Simulation summary

Formula	Symmetry	Case	Functional	Result	experiment
AlB2PAs2	Imm2, no. 44	+3.6% uniaxial strain along [010], other dimensions held	r²SCAN	minimum optical phonon frequency ω_min at the Γ point (imaginary modes negative) 160.3 cm⁻¹	-
SrSnO3	R-3c, no. 167	-	HSE	density 6.371 g/cm^3; mean nearest-neighbor separation 2.148 Å; lattice parameter a 5.746 Å; length of lattice vector c 13.91 Å; average distance from the Sn site to its 6 nearest neighbors 2.054 Å	SrSnO3 (perovskite, Pnma): density = 6.434 g/cm³ (from unit-cell volume)
CsGeB3O7	Pna21, no. 33	-	BEEF-vdW	cell volume per atom 14.7 Å³/atom	volume = 13.69 Å³/atom (293 K, diffraction)
ScSbSeTe2	C2/m	-	rVV10	minimum optical phonon frequency ω_min at the Γ point (imaginary modes negative) 39.23 cm⁻¹	-
PtGeO4	C2/m, no. 12	CB electrons	r2SCAN with spin–orbit coupling	max. power factor/τ (Seebeck magnitude ≥ 100 μV/K, T = 300 K) 5.0 ×10¹⁰ W/(m K² s)	-
SnGeSeTe	R3m	-1% biaxial strain in the (10-10) plane	MACE-MPA-0 (machine-learned potential)	strain energy Es 0.749 meV per atom; mean biaxial stress (tension positive) -0.426 GPa	-
La4N2Se3	C2/c, no. 15	Se interstitial	r2SCAN+rVV10 with HSE06 band edges	0–0 transition energy for hole capture starting from charge state +1 1.23 eV; reorganisation energy λ for hole capture by a centre of charge +1 1.33 eV	-
Sc6As2PTe3	C2/m, no. 12	-	r²SCAN	per-atom electron population of the occupied P(3p) states 4.1; DOS-weighted average of E − EF over occupied P 3p states -3.60 eV; per-atom electron population of the occupied Te(5s) states 1.7; DOS-weighted average of E − EF over occupied Te 5s states -12.31 eV; per-atom electron population of the occupied Te(5p) states 4.7; DOS-weighted average of E − EF over occupied Te 5p states -3.93 eV	-